[measured] NbN (δ', P63/mmc, Z = 2): unit cell volume = 42.4 Å³
[measured] CoSe (P4/nmm, Z = 2, 298 K, powder X-ray diffraction): unit cell volume = 73.64 Å³